Simulation summary

rock-salt potassium hydride by r²SCAN+D3(BJ) -> bulk modulus B_0 16 GPa; vs experimental value: bulk modulus = 15.6 GPa (powder, high-pressure X-ray diffraction)